DFT results

V2LiO4 in Fd-3m, cubic, u: 3.5, double counting: following, kelvin: 600 by PBEsol+DMFT at 600 K with U = 3.5 eV, paramagnetic -> DMFT-calculated electronic gap of the paramagnet 0.0 eV, m*/m_band (DMFT) 2.7, Sommerfeld coefficient γ per formula unit from DMFT 105.6 mJ/(mol K²), largest long-time local moment (z component, paramagnetic DMFT) 1.1 Bohr magnetons, max. local √⟨m_z²⟩ (DMFT) 1.77 Bohr magnetons; vs lab value: V2LiO4 (spinel, Fd-3m): Sommerfeld coefficient 399.7 mJ/(mol K²) (approximate, low-temperature heavy-fermion state, specific heat)
Pd3Fe in P63/mmc, hexagonal, double counting: fixed, kelvin: 600 by PBEsol+DMFT at 600 K with a fixed double counting, paramagnetic -> DMFT-calculated electronic gap of the paramagnet 0.0 eV, m*/m_band (DMFT) 6.2, Sommerfeld coefficient γ per formula unit from DMFT 110.4 mJ/(mol K²), largest long-time local moment (z component, paramagnetic DMFT) 3.0 Bohr magnetons, max. local √⟨m_z²⟩ (DMFT) 3.16 Bohr magnetons; vs lab value: Pd3Fe (Pm-3m): band gap 0 eV (a metal, no gap), Sommerfeld coefficient 32.68 mJ/(mol K²) (atomically ordered alloy)
cubic Laves phase LuCo2 in Fd-3m by PBEsol+DMFT at 600 K with a fixed double counting, paramagnetic -> DMFT-calculated electronic gap of the paramagnet 0.0 eV, m*/m_band (DMFT) 1.7, Sommerfeld coefficient γ per formula unit from DMFT 13.1 mJ/(mol K²), max. local √⟨m_z²⟩ (DMFT) 1.51 Bohr magnetons, largest long-time local moment (z component, paramagnetic DMFT) 0.4 Bohr magnetons; vs lab value: band gap 0 eV (a metal, no gap), Sommerfeld coefficient 26.55 mJ/(mol K²) (zero field, at 0 K, low-temperature heat capacity)
cubic RuSrO3, double counting: following, kelvin: 600 by PBEsol+DMFT at 600 K, paramagnetic -> DMFT-calculated electronic gap of the paramagnet 0.0 eV, m*/m_band (DMFT) 2.3, Sommerfeld coefficient γ per formula unit from DMFT 38.9 mJ/(mol K²), largest long-time local moment (z component, paramagnetic DMFT) 1.1 Bohr magnetons, max. local √⟨m_z²⟩ (DMFT) 1.78 Bohr magnetons; vs lab value: RuSrO3 (Pnma): Sommerfeld coefficient 33 mJ/(mol K²); RuSrO3 (phase not stated): band gap 0 eV (metallic, no gap)
Fe2LaP2 in I4/mmm, tetragonal, double counting: fixed, kelvin: 600 by PBEsol+DMFT at 600 K with a fixed double counting, paramagnetic -> DMFT-calculated electronic gap of the paramagnet 0.0 eV, m*/m_band (DMFT) 1.5, Sommerfeld coefficient γ per formula unit from DMFT 20.7 mJ/(mol K²), largest long-time local moment (z component, paramagnetic DMFT) 0.5 Bohr magnetons, max. local √⟨m_z²⟩ (DMFT) 1.85 Bohr magnetons; vs lab value: Fe2LaP2 (I4/mmm): band gap 0 eV (a metal, no gap), Sommerfeld coefficient 19.3 mJ/(mol K²) (by heat capacity, on a polycrystal)
AlB2-type CrB2 in P6/mmm, double counting: fixed, kelvin: 600 by PBEsol+DMFT at 600 K with a fixed double counting, paramagnetic -> DMFT-calculated electronic gap of the paramagnet 0.0 eV, m*/m_band (DMFT) 3.0, Sommerfeld coefficient γ per formula unit from DMFT 20.7 mJ/(mol K²), long-time μ_loc (DMFT) 1.2 Bohr magnetons, instantaneous on-site magnetic moment m_inst (DMFT) 2.21 Bohr magnetons; vs lab value: CrB2 (P6/mmm): band gap 0 eV (a metal, no gap), Sommerfeld coefficient 13.59 mJ/(mol K²)
cubic CoSe2 in Pa-3 by PBEsol+DMFT at 600 K with a fixed double counting, paramagnetic -> DMFT-calculated electronic gap of the paramagnet 0.0 eV, m*/m_band (DMFT) 2.5, Sommerfeld coefficient γ per formula unit from DMFT 17.3 mJ/(mol K²), max. local √⟨m_z²⟩ (DMFT) 1.52 Bohr magnetons, largest long-time local moment (z component, paramagnetic DMFT) 0.7 Bohr magnetons; vs lab value: band gap 0 eV (pyrite, a metal, no gap), Sommerfeld coefficient 18 mJ/(mol K²) (from the heat capacity, on a single crystal)
Ni3Ga in P63/mmc, double counting: fixed, kelvin: 600 by PBEsol+DMFT at 600 K with a fixed double counting, paramagnetic -> DMFT-calculated electronic gap of the paramagnet 0.0 eV, m*/m_band (DMFT) 1.7, Sommerfeld coefficient γ per formula unit from DMFT 24.5 mJ/(mol K²), largest long-time local moment (z component, paramagnetic DMFT) 0.2 Bohr magnetons, max. local √⟨m_z²⟩ (DMFT) 1.01 Bohr magnetons; vs lab value: Ni3Ga (Cu3Au type, Pm-3m): band gap 0 eV (a metal, no gap), Sommerfeld coefficient 24 mJ/(mol K²)
Ni3In in Pm-3m, double counting: fixed, kelvin: 600 by PBEsol+DMFT at 600 K with a fixed double counting, paramagnetic -> DMFT-calculated electronic gap of the paramagnet 0.0 eV, m*/m_band (DMFT) 1.8, Sommerfeld coefficient γ per formula unit from DMFT 24.0 mJ/(mol K²), largest long-time local moment (z component, paramagnetic DMFT) 0.2 Bohr magnetons, max. local √⟨m_z²⟩ (DMFT) 1.00 Bohr magnetons; vs lab value: Ni3In (P63/mmc): band gap 0 eV (a metal, no gap), Sommerfeld coefficient 51.6 mJ/(mol K²) (with the phonons' share taken from Ni₃Sn, at a low temperature, from the heat capacity, on a sintered polycrystal)
CaVO3 in Imma, double counting: following, kelvin: 600 by PBEsol+DMFT at 600 K, paramagnetic -> DMFT-calculated electronic gap of the paramagnet 0.0 eV, m*/m_band (DMFT) 1.7, Sommerfeld coefficient γ per formula unit from DMFT 9.0 mJ/(mol K²), largest long-time local moment (z component, paramagnetic DMFT) 0.4 Bohr magnetons, max. local √⟨m_z²⟩ (DMFT) 1.57 Bohr magnetons; vs lab value: CaVO3 (Pnma): Sommerfeld coefficient 9.25 mJ/(mol K²) (below 20 K, by heat-pulse calorimetry, on a polycrystal)
Co2Sc in P63/mmc, hexagonal, double counting: fixed, kelvin: 600 by PBEsol+DMFT at 600 K with a fixed double counting, paramagnetic -> DMFT-calculated electronic gap of the paramagnet 0.0 eV, m*/m_band (DMFT) 1.6, Sommerfeld coefficient γ per formula unit from DMFT 11.3 mJ/(mol K²), largest long-time local moment (z component, paramagnetic DMFT) 0.4 Bohr magnetons, max. local √⟨m_z²⟩ (DMFT) 1.50 Bohr magnetons; vs lab value: Co2Sc (MgCu2 type, Fd-3m): band gap 0 eV (a metal, no gap); Co2Sc (Fd-3m): Sommerfeld coefficient 18.39 mJ/(mol K²) (zero field, at 0 K, low-temperature heat capacity)
NiLaO3 in Pm-3m, cubic, j: 0.47, double counting: following, kelvin: 600 by PBEsol+DMFT at 600 K with J = 0.47 eV, paramagnetic -> DMFT-calculated electronic gap of the paramagnet 0.0 eV, m*/m_band (DMFT) 1.8, Sommerfeld coefficient γ per formula unit from DMFT 5.5 mJ/(mol K²), largest long-time local moment (z component, paramagnetic DMFT) 0.3 Bohr magnetons, max. local √⟨m_z²⟩ (DMFT) 1.21 Bohr magnetons; vs lab value: NiLaO3 (R-3c): Sommerfeld coefficient 11.7 mJ/(mol K²) (on a single crystal); NiLaO3 (phase not stated): band gap 0 eV (metallic, no gap)